First-principles data

Compound & Space group & System & Functional & Calculated E$_{gap}$ [eV] & measured \\
\hline
Zr$_2$RhPd & No. 26 & - & r2SCAN & 0.00 & - \\
Ni$_7$Ag & No. 225 & - & PBEsol+DMFT & 0.00 & - \\
Sn$_2$Mg$_2$SSe$_3$ & No. 156 & - & PBEsol & 0.65 & - \\
vanadium(IV) telluride & No. 205 & - & r²SCAN+rVV10 & 0.47 & - \\
Sn2CdO3 & P21/m & - & HSE06 & 0.43 & - \\
α-TiPt & - & -1% biaxial strain parallel to (001) & LDA & 0.00 & - \\
MnSn$_2$SbO$_8$ & No. 65 & - & HSE06 & 2.47 & - \\
ScPt$_2$Pd & No. 123 & - & r²SCAN+SOC & 0.00 & - \\
BiGaO3 & Pcca & +1.5% biaxial strain in the (010) plane & PBEsol & 1.80 & - \\
C$_2$H$_5$ClZn & No. 61 & - & HSE06 & 4.78 & - \\
WRu$_3$ & No. 221 & - & HSE06 & 0.00 & - \\
Li$_5$Nb$_5$WO$_{18}$ & No. 1 & - & HSE06 & 5.43 & - \\
tantalum(IV) telluride & No. 160 & external pressure of 6 GPa & vdW-DF-C09 & 0.00 & TaTe2 (C2/m) at ambient pressure: band gap = 0 eV (metallic, no gap) \\
P2-sodium cobalt oxide & No. 194 & - & HSE06 & 4.04 & - \\
FePt$_5$ & No. 12 & +2% (100) biaxial strain, out-of-plane dimension fixed & PBEsol+DMFT & 0.00 & - \\
SrSiAs$_2$O$_8$ & - & (100) film, ≈12-Å-thick layer, indices in the ordered crystal's lattice basis & HISS & 0.21 & - \\
Mg$_{15}$SnNb$_{32}$O$_{96}$ & No. 5 & - & HSE06 & 2.10 & - \\
CaAl$_2$Br$_8$ & No. 12 & - & HSE06 & 5.23 & - \\
HgIn4Te3 & C2/m & - & HSE06 & 0.00 & - \\
LaSbS & P4/nmm & - & vdW-DF-C09 & 0.00 & - \\
RbPbI3 & Pnma & - & HSE06+D3 & 3.09 & - \\
AuAgF$_6$ & No. 148 & - & PBE0 & 2.11 & - \\
Ta$_6$AgSn & No. 200 & - & PBEsol & 0.00 & - \\
Pd$_5$CoCu$_4$Bi$_2$ & No. 8 & - & LDA & 0.00 & - \\
ZnVO3 & Cmcm & - & HISS & 5.22 & - \\
ScBi$_2$SeS$_3$Cl & No. 8 & +1.5% (001) biaxial strain, out-of-plane dimension fixed & HSE06 & 2.52 & - \\
A15 triniobium germanide & No. 223 & - & r2SCAN & 0.00 & band gap = 0 eV (a metal, no gap) \\
Ba2AgCuTe2F2 & P-4m2 & at 4 GPa & HSE06 & 2.26 & - \\
MgSc$_2$O$_4$ & No. 227 & - & r2SCAN & 4.46 & - \\
BaCuScTe$_3$ & No. 63 & - & HSE06 & 0.85 & - \\
CuSeF & No. 12 & - & HSE06 & 0.26 & - \\
BiSb$_3$Te$_3$ & No. 166 & - & HSE06 & 0.00 & - \\